potassium barium ruthenium oxide K₃Ba₂RuO₆ (space group No. 12)
functional: r²SCAN
volume: 17.6 Å^3/atom

Ir4Zn3Si (space group I4/mmm)
functional: PBEsol
volume: 13.2 Å^3/atom

CO₂ (space group No. 62)
functional: r²SCAN+D4
volume: 13.7 Å^3/atom
lab value: CO2 (Pa-3): volume 14.82 Å³/atom (150 K, diffraction)

intermetallic ZrCu₂Ag (space group No. 225)
functional: r²SCAN
volume: 15.4 Å^3/atom

intermetallic CoIrPt₈ (space group No. 83)
functional: OFR2
volume: 14.7 Å^3/atom

Eu3UO7 (space group P-1)
functional: r²SCAN
volume: 15.1 Å^3/atom

strontium magnesium germanide SrMgGe₃ (space group No. 63)
functional: r²SCAN
volume: 23.5 Å^3/atom

strontium cadmium manganese fluoride SrCdMn₂F₈ (space group No. 65)
functional: r²SCAN+U
volume: 15.1 Å^3/atom